According to r²SCAN, B1 NaF (remark: without LO-TO splitting) has a top zone-centre optical mode of 262 cm^-1. In experiments on it, the highest zone-centre phonon is 250.5 cm⁻¹. According to r²SCAN+rVV10, CsZn₄BiAs₂ [P4/mmm, no. 123] has a volumetric mass density of 6.32 g/cm³, an energy relative to competing phases of 59 meV per atom, an atomization energy per atom of 2.28 eV/atom and a density of states at the Fermi energy of 0.06 per eV per atom. According to r²SCAN, CaCu₃Si₄O₁₂ [Im3̄, no. 204] has a volumetric mass density of 5.32 g/cm³, an energy relative to competing phases of 177 meV per atom and an atomization energy per atom of 5.56 eV/atom. At the r²SCAN level, CsScP₂O₇ [P312, no. 149] shows a volumetric mass density of 3.60 g/cm³, an energy relative to competing phases of 96 meV per atom and an atomization energy per atom of 5.64 eV/atom. According to r²SCAN, Na₇Dy₃Cl₁₆ [P1̄, no. 2] has a volumetric mass density of 2.89 g/cm³ and an energy relative to competing phases of 11 meV per atom. According to r²SCAN, Ir2ZnSn2 [P-3m1] has a volumetric mass density of 12.62 g/cm³, an atomization energy per atom of 4.68 eV/atom and a density of states at the Fermi energy of 0.36 per eV per atom. According to r²SCAN+U, Ba₂BiMnO₆ [Fm3̄m, no. 225] has a maximum local magnetic moment of 3.14 μ_B, a Js of 0.00 T and a spin polarization ratio at the Fermi energy (absolute value) of 0.0 %. According to LDA, Cs₃RbCl₄ [Pm3̄m, no. 221] has a cell volume per atom of 36.8 Å^3/atom. At the r²SCAN level, Hf2SnN MAX phase [P63/mmc] shows a calculated band gap of 0.00 eV. At the r²SCAN level, Fe5HfS8 [R-3m] shows a volumetric mass density of 4.63 g/cm³, an energy relative to competing phases of 35 meV per atom, an atomization energy per atom of 4.59 eV/atom and a density of states at the Fermi energy of 0.36 per eV per atom. According to r²SCAN+rVV10, BaLaAgCl₆ [P3, no. 143] has an enthalpy of formation of -2.43 eV/atom. According to r²SCAN, Ca₄ZrTi₃O₁₂ [R3, no. 146] has a cell volume per atom of 11.8 Å^3/atom. At the r²SCAN level, LiSc₂Ga₃ [P6₃/mmc, no. 194] shows a maximum local magnetic moment of 0.05 μ_B, a Js of 0.02 T, a spin polarization ratio at the Fermi energy (absolute value) of 6 % and an energetic preference for ferromagnetism over the lowest-lying alternative ordering of 0.6 meV per magnetic atom. According to GW (G0W0@LDA), zincblende ZnO (pressure: 8 GPa) has a calculated band gap of 2.31 eV. In experiments on ZnO (zinc blende, F-43m) at ambient pressure, the band gap is 3.27 eV. According to r²SCAN, Na2PdH4 [I4/mmm] has a volumetric mass density of 2.87 g/cm³ and an atomization energy per atom of 2.54 eV/atom. At the PBEsol level, A15 Zr₃Hg (wavelength: 633, thickness: 10) shows a color coordinate b* of 1, a C* (CIE L*C*h) of 4, a fraction of incident solar radiation absorbed by a flat surface of 32 %, a daylight transmittance at a film thickness of 10 nm of 22 %, an energy width of the hyperbolic regime of 0.00 eV and a polarization contrast in reflectance at 633 nm of 0 points. According to r²SCAN+U+rVV10, Mn₂RuBr₇ [C2/m, no. 12] has a volumetric mass density of 4.76 g/cm³ and an energy relative to competing phases of 22 meV per atom. At the r²SCAN+rVV10 level, TlCuFe₂Te₄ [Fmm2, no. 42] shows a volumetric mass density of 5.66 g/cm³, an energy relative to competing phases of 118 meV per atom and an atomization energy per atom of 3.34 eV/atom. At the r²SCAN level, EuBi(BO3)2 [R-3] shows a volumetric mass density of 6.18 g/cm³, an energy relative to competing phases of 39 meV per atom and an atomization energy per atom of 5.85 eV/atom. According to r²SCAN, ThPt2 [I4/mmm] has a lowest principal plasma energy of 4.32 eV, a fraction of incident solar radiation absorbed by a flat surface of 48 %, a −ε′/ε″ (633 nm) of 0.00, a power reflection coefficient at 633 nm of 53 % and a daylight transmittance at a film thickness of 10 nm of 20 %. According to r²SCAN, hexagonal close-packed Y has a bulk resistivity at room temperature of 60.9 uOhm cm. In experiments on Y (P63/mmc), the resistivity is 57 μΩ cm (298 K). At the r²SCAN+rVV10 level, LiMg₂InSe₄ [Pmn2₁, no. 31] shows a volumetric mass density of 3.88 g/cm³, an energy relative to competing phases of 13 meV per atom and an atomization energy per atom of 3.58 eV/atom. According to r²SCAN+rVV10, RbRhTe₂ [R3̄m, no. 166] has an enthalpy of formation of -0.72 eV/atom. At the r²SCAN+rVV10 level, KC₂N₃ [P6̄2m, no. 189] shows a magnetization M of 0.00 μB per atom.